Computed values

Na2ZrTe2Se [C2/m] by r2SCAN+rVV10 => energy of formation -1.3 eV/atom
La₂CuC [Immm, no. 71] by MACE-MPA-0 (machine-learned potential) => energy of formation -0.1 eV/atom
NaGa(SO₄)₂ [C2/m, no. 12] by r²SCAN => energy of formation -1.7 eV/atom
CsRbLi₃Br₅ [Cm, no. 8] by PET-OMat-S+D3(BJ) (machine-learned potential) => energy of formation -1.9 eV/atom
Na₂LiMnH₆ [P3̄m1, no. 164] by PET-OMat-S (machine-learned potential) => energy of formation -0.2 eV/atom
C49 titanium disilicide [Cmcm, no. 63] by DFT-LDA => energy of formation -0.7 eV/atom; vs lab value: TiSi2 (Fddd): formation enthalpy = -171 kJ/mol (solute-solvent drop calorimetry)
HgMoO4 [C2/c] by r²SCAN => energy of formation -1.6 eV/atom
Ca₂InN [Cmcm, no. 63] by r²SCAN => energy of formation -0.8 eV/atom